DFT results

## ZrNbCN (space group Pmma), +0.5% biaxial strain in the (001) plane
PBEsol+DMFT results
Sommerfeld constant: 1.900 mJ/(mol K²)

## Zr4V4Al3Ga (space group Amm2)
PBEsol+DMFT results
Sommerfeld constant: 32.02 mJ/(mol K²)

## U6Ni (space group I4/mcm)
r²SCAN results
E_above_hull: 69 meV per atom
E_coh: 5.36 eV per atom
DOS(E_F): 1.78 per eV per atom
unenhanced Sommerfeld coefficient γ: 29.33 mJ/(mol K²)
density ρ: 18.4 g/cc
spin-orbit-corrected formation energy per atom: -0.044 eV per atom
expt.: density = 17.6 g/cm³

## a-B2O3–Al2O3–GeO2–SiO2 (45.5 mol% B2O3, 19.8 mol% Al2O3, 19.8 mol% GeO2, 14.9 mol% SiO2)
r2SCAN+rVV10 results
remark: a learned potential made the glass; the cells have voids
vibrational entropy S_vib at 300 K: 1.73 k_B per atom
zero-point energy (ZPE): 112 meV per atom

## HfCrC (space group P-62m)
r²SCAN results
E_above_hull: 506 meV per atom
E_coh: 6.04 eV per atom
DOS(E_F): 0.27 per eV per atom
unenhanced Sommerfeld coefficient γ: 1.92 mJ/(mol K²)
density ρ: 11.46 g/cc
spin-orbit-corrected formation energy per atom: -0.220 eV per atom

## Ti4Al (space group I4/m), on the lattice of Zr4Al
PBEsol+DMFT results
Sommerfeld constant: 35.905 mJ/(mol K²)

## NiAl (space group P213)
PET-OMAD-S (machine-learned potential) results
lowest Γ-point phonon frequency excluding acoustic modes (imaginary reported as negative): 159.6 1/cm
isotropically averaged linear thermal expansion coefficient (TEC) at 300 K: 11.76 ppm/K
macroscopic Grüneisen parameter at 300 K: 1.778
constant-pressure heat capacity (Cp) at 300 K: 44.80 J/(mol K)
absolute entropy at 298.15 K: 47.88 J/(mol K)
expt.: NiAl (B2 (CsCl type), Pm-3m): linear thermal expansion coefficient = 15.1 10⁻⁶/K; NiAl (CsCl type, Pm-3m): standard entropy = 12.93 cal/(mol K) (298 K); NiAl (Pm-3m): heat capacity = 45.9 J/(mol K) (300 K)

## Y2TeO6 (space group P21/c)
r²SCAN results
molar heat capacity at constant volume at 50 K: 25.2 J/(mol K)
molar heat capacity at constant volume at 100 K: 68.4 J/(mol K)
molar heat capacity at constant volume at 200 K: 133.2 J/(mol K)
molar heat capacity at constant volume at 298 K: 169.2 J/(mol K)
molar heat capacity at constant volume at 600 K: 207.0 J/(mol K)
molar heat capacity at constant volume at 1000 K: 217.8 J/(mol K)

## GdBi2O4Cl (space group P4/mmm)
r²SCAN results
molar heat capacity at constant volume at 50 K: 48.8 J/(mol K)
molar heat capacity at constant volume at 100 K: 95.2 J/(mol K)
molar heat capacity at constant volume at 200 K: 148.0 J/(mol K)
molar heat capacity at constant volume at 298 K: 171.2 J/(mol K)
molar heat capacity at constant volume at 600 K: 191.2 J/(mol K)
molar heat capacity at constant volume at 1000 K: 196.8 J/(mol K)

## V3WTe7Se (space group R3m)
r2SCAN+rVV10 results
E_above_hull: 125 meV per atom
E_coh: 4.00 eV per atom
DOS(E_F): 0.11 per eV per atom
unenhanced Sommerfeld coefficient γ: 3.1 mJ/(mol K²)
density ρ: 7.18 g/cc
spin-orbit-corrected formation energy per atom: -0.366 eV per atom

## CuNOF4 (space group Cc)
a learned potential, harmonic, at constant volume, on a structure that the potential relaxed and DFT didn't results
harmonic phonon heat capacity at 298 K calculated with a machine-learned potential: 138.6 J/(mol K)

## WTiMo2Te8 (space group Pmm2)
PBEsol+DMFT results
Sommerfeld constant: 12.44 mJ/(mol K²)